Computed values

HSE predicts that Bi2PdO4 (space group P4mm) has a theoretical E<sub>gap</sub> of 1.47 eV.

GGA-PBEsol predicts that B2 ScAg (space group Pm-3m) has a density of states within about 0.4 eV of the Fermi energy of 1.037 states/eV per atom, a Hill-averaged shear modulus G<sub>H</sub> of 32.51 GPa, a Young's modulus (Voigt–Reuss–Hill average) of 87.23 GPa, a C<sub>11</sub> of 115.5 GPa, a C<sub>12</sub> of 80.01 GPa and a C<sub>44</sub> of 48.74 GPa.

r²SCAN+rVV10 predicts that BaRaSiS<sub>4</sub> (space group Pnma) has a crystallographic density D<sub>x</sub> of 4.58 g cm⁻³, a formation energy ΔE<sub>cp</sub> relative to the most competing phases of 24 meV atom⁻¹ and a cohesive energy of the solid of 4.88 eV atom⁻¹.

PBE+D3(BJ) predicts that a sheet of Bi2Te3 (space group R-3m) (3 layers) has a cleavage energy of 0.46 J/m^2.

r²SCAN gives Zn<sub>2</sub>P<sub>2</sub>O<sub>7</sub> (zinc diphosphate) (space group P2<sub>1</sub>/c) a net magnetic moment μ of 0.00 μB/atom.

r²SCAN+D4 gives TeO<sub>2</sub> (tellurium dioxide) (space group Pnma) a volume of 14.4 Å³ per atom. In experiments on TeO2 (P41212), the volume is 14.66 Å³/atom (diffraction).

r²SCAN+rVV10 predicts that Rb<sub>2</sub>SnO<sub>3</sub> (rubidium stannate) (space group Cmcm) has a crystallographic density D<sub>x</sub> of 4.98 g cm⁻³, a formation energy ΔE<sub>cp</sub> relative to the most competing phases of -42 meV atom⁻¹ and a cohesive energy of the solid of 4.10 eV atom⁻¹.

GGA-PBE gives B2 RuZr an incompressibility of 183 GPa.

r²SCAN+rVV10 predicts that CrSCl (chromium sulfide chloride) (space group I4<sub>1</sub>md) has a crystallographic density D<sub>x</sub> of 3.32 g cm⁻³, a formation energy ΔE<sub>cp</sub> relative to the most competing phases of 285 meV atom⁻¹, a cohesive energy of the solid of 3.72 eV atom⁻¹ and a DOS at the Fermi level of 0.53 per eV per atom.

PET-OMat-S (machine-learned potential) gives PdCo<sub>8</sub>Fe<sub>3</sub> (space group P2/m) a Hill-averaged shear modulus G<sub>H</sub> of 70.48 GPa and a Young's modulus (Voigt–Reuss–Hill average) of 186.0 GPa.

GGA-PBEsol predicts that the (110) face of TaScGe<sub>4</sub> (space group F222) (thickness t = 4.4 Å) has an average distance from each atom to its closest neighbor of 2.668 angstrom, a film thickness measured between the outermost atomic centers of 2.898 angstrom and a minimum nearest-neighbour distance of 2.494 angstrom.

r²SCAN+rVV10 gives Al<sub>2</sub>Be<sub>3</sub>Na<sub>2</sub>F<sub>14</sub> (space group P1) a net magnetic moment μ of 0.00 μB/atom.